Calculated properties

We ran DFT (r2SCAN) on cubic LuThIr$_4$ (F$\bar{4}$3m) and found that its volume is 18.2 Å^3/atom.
When the (11$\bar{2}$0) surface of rhombohedral PtPdSi$_4$ (R$\bar{3}$m) (4.1-Å-thick slab) is calculated with DFT (PBEsol), the mean density of states in a window of roughly ±0.2 eV centred on E$_F$ is 0.377 states/eV per atom.
We ran DFT (r2SCAN) on rhombohedral BaMg$_{12}$Au$_6$ (R$\bar{3}$m) and found that its DOS(E$_F$) (with SOC) is 0.37 per eV per atom.
We ran DFT (r2SCAN) on tetragonal TiNbC$_2$ (P4/mmm) and found that its Nb NQCC (absolute value) is 9.13 MHz and its highest Nb NQR frequency is 1.52 MHz.
When orthorhombic scandium tungstate is calculated with DFT (r2SCAN), the elastic constant C$_{44}$ is 35.1 GPa, the elastic constant C$_{55}$ is 18.2 GPa and the elastic constant C$_{66}$ is 17.8 GPa.
When LiO (P-62m) (+3% uniaxial strain along [1-100]) is calculated with DFT (PBEsol) (remark: without LO-TO splitting), the maximum zone-center phonon frequency (no LO-TO splitting) is 891 cm^-1. Experiment gives unstrained LiO (P63/mmc) a highest zone-centre phonon of 790 cm⁻¹ (powder, Raman).
We ran DFT (r2SCAN) on the (01$\bar{1}$) surface of triclinic Ca$_2$MgMoO$_6$ (P$\bar{1}$) and found that its specific surface energy is 0.75 J/m2.
When TaV2Fe3 (P4/mmm) is calculated with DFT (r2SCAN), the volume is 13.2 Å^3/atom.
When Fr2TlGdF6 (Fm-3m, cubic) is calculated with r2SCAN shifted to the HSE06 gap, the long-wavelength refractive index is 1.61, the high-frequency dielectric constant is 2.59, the real part of the complex refractive index at 589 nm is 1.63, the Abbe number V$_d$ is 50, the absorption threshold for vertical transitions at α = 1 μm⁻¹ is 6.32 eV and the calculated E$_{onset}$ − E$_g$ is 0.53 eV.
When trigonal CsLuNb$_6$Cl$_{18}$ (P$\bar{3}$1c) is calculated with DFT (r2SCAN), the ΔE$_{hull}$ is 0.0 meV atom⁻¹, the cohesion energy is 4.37 eV/atom and the D$_{calc}$ is 3.85 g/cm^3.
We ran hybrid DFT (HSE06) on NaPu2Cl6 (P42/mnm, tetragonal) and found that its calculated bandgap energy is 0.36 eV.
When orthorhombic IrAl$_2$ (Pnma) is calculated with DFT (r2SCAN), the 5d-projected local density of states at the Fermi level per eV per iridium atom is 0.22 and the 3p-projected local density of states at the Fermi level per eV per aluminum atom is 0.17.
We ran hybrid DFT (HSE06) on Si2Ge3C (Imm2) (at 5 GPa) and found that its volume is 17.1 Å^3/atom.
When tetragonal ZnO (zinc(II) oxide) (I4cm) is calculated with DFT (r2SCAN), the Pugh's ratio B/G is 3.78, the v$_l$ is 5.91 km s⁻¹, the transverse speed of sound is 2.61 km s⁻¹, the average speed of sound is 2.95 km s⁻¹, the T$_D$ is 371 K and the minimum lattice thermal conductivity is 1.1 W/m·K. Experiment gives ZnO (P63mc) a longitudinal speed of sound of 6340 m/s, or 6.34 km/s, a transverse speed of sound of 3 km/s and a Debye temperature of 414 K (calorimetric, T→0 limit from published cryogenic heat capacities).
We ran DFT (r2SCAN) on monoclinic ScGa$_2$Al$_3$ (C2/c) and found that its scandium electric field gradient (V$_{zz}$) is -1.26 ×10²¹ V/m², its η$_Q$(Sc) is 0.56, its Sc NQCC (absolute value) is 6.71 MHz, its highest Sc NQR frequency is 1.39 MHz, its gallium electric field gradient (V$_{zz}$) is 4.43 ×10²¹ V/m² and its η$_Q$(Ga) is 0.81.
We ran DFT (r2SCAN) on monoclinic Nb$_{11}$AsTe$_4$ (Cm) and found that its mean density of states in a window of roughly ±0.4 eV centred on E$_F$ is 0.555 states/eV per atom.
When orthorhombic BaSiO$_3$ (barium metasilicate) (P2$_1$2$_1$2$_1$) is calculated with DFT (r2SCAN), the electron occupation of the 5p subshell per barium atom is 5.9, the mean energy of the filled barium 5p states measured from the valence band edge is -10.10 eV, the electron occupation of the 3p subshell per silicon atom is 0.9, the mean energy of the filled silicon 3p states measured from the valence band edge is -3.83 eV, the electron occupation of the 2p subshell per oxygen atom is 5.2 and the mean energy of the filled oxygen 2p states measured from the valence band edge is -1.99 eV.
We ran DFT (PBEsol) on tetragonal Ag$_2$CdGeTe$_4$ (I$\bar{4}$2m) and found that its lowest zone-centre optic mode frequency (negative when imaginary) is 27.23 cm^-1.
When a Te vacancy defect in monoclinic Ag$_2$TeS$_3$ (Cc) (under the most favorable growth conditions for the defect) is calculated with r2SCAN with HSE06 band edges (remark: further charges may be stable), the midgap formation energy is 0.94 eV.
We ran r2SCAN+U and HSE06 on MgV5O12 (P1) (remark: signs depend on the cell's orientation) and found that its piezoelectric constant d31 is 1.5 pC/N, its piezoelectric constant d32 is -0.6 pC/N, its piezoelectric constant d33 is 0.4 pC/N, its piezoelectric constant d34 is -2.0 pC/N, its piezoelectric constant d35 is -0.1 pC/N and its piezoelectric constant d36 is -0.4 pC/N.
When Y4AuTe2S (P2/m, monoclinic) is calculated with r2SCAN+rVV10, the imaginary part of the dielectric constant due to interband transitions at 0.5 eV is 37, the imaginary part of the dielectric constant due to interband transitions at 0.75 eV is 30, the imaginary part of the dielectric constant due to interband transitions at 1 eV is 21, the imaginary part of the dielectric constant due to interband transitions at 1.25 eV is 15, the imaginary part of the dielectric constant due to interband transitions at 1.5 eV is 9.7 and the imaginary part of the dielectric constant due to interband transitions at 2 eV is 6.7.
When La8SiBi3Te4 (R-3m) is calculated with r2SCAN+rVV10, the mean energy of the filled tellurium 5p states measured from the Fermi level is -3.74 eV.
We ran r2SCAN+rVV10 on orthorhombic Sn$_3$As (Pmm2) and found that its DOS(E$_F$) (with SOC) is 0.39 per eV per atom.
We ran DFT (r2SCAN) on rhombohedral KBa$_7$Hf$_8$N$_{16}$ (R$\bar{3}$m) and found that its formation enthalpy is -1.33 eV/atom.